Computed values

According to r2SCAN meta-GGA, Al3Pd4Y2Zn (space group P-4m2, no. 115) has a L* of 84, a CIELAB a* of -1, a b* (CIELAB color) of 17 and a C* value in CIELAB color space of 17.
At the r2SCAN with HSE06 band edges level, a Li-for-Be substitution in BeSe4Zn3 (space group P-43m, no. 215) (in the growth that favours it most) (remark: further charges may be stable) shows a formation energy (charge +1, Fermi level at VBM) of 1.65 eV, a formation energy (charge 0, Fermi level at VBM) of 0.98 eV and a formation energy (charge -1, Fermi level at VBM) of 1.15 eV.
At the r2SCAN meta-GGA level, P4Ru6Y (space group P-6m2, no. 187) shows a principal EFG component Vzz at the Y site of -3.20 ×10²¹ V/m² and an EFG asymmetry (Y) of 0.00.
According to r2SCAN meta-GGA, CrRh4Zn3 (space group P4/mmm, no. 123) has a dNN(Cr–Rh) of 2.58 Å and a dNN(Rh–Zn) of 2.58 Å.
At the GGA-PBEsol level, CuIn2IrMg4 (space group P-6m2, no. 187) shows a mean atomic volume of 19.1 Å³/atom.
At the r2SCAN meta-GGA level, Re3Sn (space group Pm-3n, no. 223) shows a formation enthalpy of 0.69 eV per atom.
According to HSEsol, the (10-10) surface of NaIrS2 (space group P-3m1) (12.6 Å film) has a calculated bandgap energy of 1.25 eV.
At the r2SCAN meta-GGA level, CoLa4Sn8 (space group Pmm2, no. 25) shows a 44 component of the elastic stiffness tensor in Voigt notation of 34.7 GPa, a 55 component of the elastic stiffness tensor in Voigt notation of 37.5 GPa and a 66 component of the elastic stiffness tensor in Voigt notation of 49.2 GPa.
According to r2SCAN meta-GGA, Lu9N20Zr10 (space group R-3m, no. 166) has a theoretical density of 9.31 g/cm3, an E_coh per atom of 6.85 eV per atom and a DOS(EF) of 0.246 per eV per atom.
According to r2SCAN+rVV10, As4Fe3Zn3 (space group Cm, no. 8) has a mean atomic volume of 18.5 Å³/atom.
Measurements on ZnS (phase not stated) find a pressure slope of the gap of 64 meV/GPa (linear coefficient). Measurements on ZnS (zincblende, F-43m) find a bulk modulus of 76.9 GPa (experimental value quoted from literature). According to r2SCAN meta-GGA, zinc(II) sulfide (ZnS) (space group P3m1, no. 156) has a hydrostatic pressure coefficient of the energy gap of 58.8 meV/GPa, a calculated volume deformation potential of the band gap aV of -4.62 eV, a calculated rate of change of the minimum vertical gap with the natural logarithm of volume of -4.62 eV and a B of 78.5 GPa.
According to r2SCAN+rVV10, Ba4BiTe3 (space group Pm-3m, no. 221) has a bare plasma frequency ωpl of 1.77 eV, a vF,rms of 3.65 ×10⁵ m/s, a product of electrical resistivity ρ and carrier mean free path λ of 61.4 ×10⁻¹⁶ Ω m² and a spin polarization of the current of -86 %.
At the r2SCAN shifted to the HSE06 gap level, O9YZr4 (space group P1, no. 1) shows a calculated optical absorption onset relative to Eg of 0.13 eV, a direct absorption onset at α = 10 μm⁻¹ of 1.26 eV, an α_dir(589 nm) of 12 per μm and a photovoltaic efficiency limit of a 0.5 μm film from direct optical transitions of 27.0 %.
According to r2SCAN+rVV10, the (01-11) face of delta-Sb2Te (top layer Te, then Sb) has an average surface stress (fxx + fyy)/2 (positive in tension) of 0.4 N/m.
According to r2SCAN meta-GGA, Y2MgAl2 (space group P4/mbm) has a hyperbolic bandwidth of 0.00 eV and an average interband contribution to Im(ε) in the 800–2500 nm range of 36.
At the r2SCAN meta-GGA level, Ba2GaAl4Si3 (space group P-4m2) shows an average interband contribution to Im(ε) in the 800–2500 nm range of 24.
At the r2SCAN+rVV10 level, Ba2OSnSr (space group Imma, no. 74) shows a L* of 67, a CIELAB a* of 0.00, a b* (CIELAB color) of -1 and a C* value in CIELAB color space of 1.
According to r2SCAN meta-GGA, CoFeZr (space group Imma, no. 74) has a G of 67.9 GPa, a Young's modulus E of 176 GPa, a Poisson coefficient of 0.30, a theoretical density of 7.89 g/cm3, a B of 146 GPa and a Ranganathan–Ostoja-Starzewski anisotropy index of 0.27.
At the r2SCAN meta-GGA level, Al8Cr4Sc (space group I4/mmm, no. 139) shows an occupation n_3d per Sc atom of 1.8, a band center ε_3d − EF of occupied Sc states of -1.87 eV, an occupation n_3d per Cr atom of 5.2, a band center ε_3d − EF of occupied Cr states of -2.47 eV, an occupation n_3p per Al atom of 2.3 and a band center ε_3p − EF of occupied Al states of -3.70 eV.
According to r2SCAN meta-GGA, GeHf2O8Zr (space group I-42m, no. 121) has a 11 component of the elastic stiffness tensor in Voigt notation of 387 GPa, a 12 component of the elastic stiffness tensor in Voigt notation of 221 GPa, a 13 component of the elastic stiffness tensor in Voigt notation of 120 GPa, a 33 component of the elastic stiffness tensor in Voigt notation of 346 GPa, a 44 component of the elastic stiffness tensor in Voigt notation of 10.3 GPa and a 66 component of the elastic stiffness tensor in Voigt notation of 95.5 GPa.
According to r2SCAN meta-GGA, Hf2ZrPd4Sb4 (space group I-42m) (at 600 K) has a lattice thermal conductivity (κl) along [100] of 3.6 W/(m·K), a κL,b of 3.6 W/(m·K) and a κ_lat (c axis) of 3.3 W/(m·K).
At the r2SCAN meta-GGA level, AgH3C5O3S (space group P-1) (at 300 K) shows a heat capacity at constant volume (Cv) of 1.76 MJ/(m³ K).
According to r2SCAN+rVV10, amorphous HfSiON (23.1 at.% Hf, 15.4 at.% Si, 30.8 at.% O and 30.8 at.% N) (remark: a learned potential made the glass) has an average BEC of Hf of 4.68 e, an average BEC of N of -2.82 e, an average BEC of O of -2.37 e and an average BEC of Si of 3.40 e.
According to r2SCAN meta-GGA, Cu2LaMgZn2 (space group P-3m1, no. 164) has a L* of 79, a CIELAB a* of 5, a b* (CIELAB color) of 2 and a C* value in CIELAB color space of 5.